First-principles data

| crystal | symmetry | system | theory | remark | result | experiment |
|---|---|---|---|---|---|---|
| monoclinic V6C5 | C2/m | - | r²SCAN | - | volume 9.7 Å³/atom | V6C5 (P3112): volume = 9.79 Å³/atom (diffraction) |
| AgAlHBr3 | P1 | - | PBEsol | - | effective mass of electrons 0.93 m_e | - |
| AcSb5O12 | R-3m | - | HSE06 | - | calculated minimum direct energy gap 4.92 eV; bandgap calculated with spin–orbit coupling (SOC) 4.67 eV; calculated min. direct gap (incl. SOC) 4.90 eV | - |
| h-BN | - | B–Be defect pair (B_N–Be_B) | HSE06 | B_N–Be_B(+3) may not be converged; B_N(+1) may not be converged | association energy (energy released on pairing) for (B_N-Be_B)^+3 from B_N^+1 + Be_B^0 + 2 h⁺ 5.90 eV | - |
| GaSe | C2/m | - | r2SCAN+rVV10 | - | shear modulus μ 15.0 GPa; E 37.3 GPa; Poisson coefficient 0.24; crystal density 4.94 g/cm^3; bulk modulus 12.1 GPa; Ranganathan–Ostoja-Starzewski anisotropy index 13 | GaSe (P-6m2): bulk modulus = 28.6 GPa (the Reuss average, which is a lower bound, from measured elastic constants); GaSe (phase not stated): density = 5.03 g/cm³ (298 K) |
| Ag2HgSnTe4 | Fmm2 | - | HSE12 | - | calculated energy band gap 0.52 eV | - |
| Ba2ScNpO6 | Fm-3m | - | r²SCAN | - | energy separation to the next valence band of the same spin 0.69 eV | - |
| In0.75Ga0.25As0.8125P0.1875–In0.375Ga0.625As0.8125P0.1875 heterointerface, coherently strained to (001)-oriented In0.5Al0.5As | - | - | HSE06+SOC | - | conduction band discontinuity ΔE_c (positive if higher in the second layer) 0.133 eV; valence band discontinuity ΔE_v (positive if higher in the first layer) -0.0153 eV; calculated bandgap of the first layer 0.633 eV; calculated bandgap of the second layer 0.751 eV | - |
| Zr2CuAs4 | P-4m2 | +1.5% equibiaxial strain in (001), other strain components zero | PBEsol | - | lowest zone-centre optic mode frequency (negative when imaginary) 83.46 cm^-1 | - |
| Ag15AuIn4 | P4/mmm | - | r²SCAN | - | real permittivity ε′ at 633 nm -20; ε_2 at 633 nm 6.9 | - |
| AuI | P42/ncm | - | r2SCAN+rVV10 | - | I-site V_zz -58.6 ×10²¹ V/m²; η_Q(I) 0.74; absolute value of the nuclear quadrupole coupling constant of iodine 975 MHz; highest nuclear quadrupole resonance frequency of iodine 269 MHz | - |
| Sr2Ir4GaSi3 | P-4m2 | - | r²SCAN | - | intensity reflection coefficient at 450 nm 49 %; intensity reflection coefficient at 550 nm 50 %; intensity reflection coefficient at 633 nm 56 %; intensity reflection coefficient at 650 nm 56 % | - |
| Cs2Cu2P6O18·8H2O | P-1 | - | HSE06 | - | largest absolute integrated magnetization in any Cu atomic sphere 0.80 Bohr magnetons | - |
| Zr5Sn3B(0001) | P6_3/mcm | terminated by half a plane of Zr2B over Zr3Sn3 | r²SCAN | - | electron work function 3.35 eV | - |
| Zr2TiNi2 | Immm | - | r²SCAN | - | reflection dip wavelength λ_dip 490 nm; reflectivity at the bottom of the spectral dip 50 % | - |
| Sc5Pd4Al | P4/mmm | - | r²SCAN | - | imaginary part of the dielectric constant due to interband transitions at 0.5 eV 61; imaginary part of the dielectric constant due to interband transitions at 0.75 eV 34; imaginary part of the dielectric constant due to interband transitions at 1 eV 24; imaginary part of the dielectric constant due to interband transitions at 1.25 eV 13; imaginary part of the dielectric constant due to interband transitions at 1.5 eV 11; imaginary part of the dielectric constant due to interband transitions at 2 eV 9.4 | - |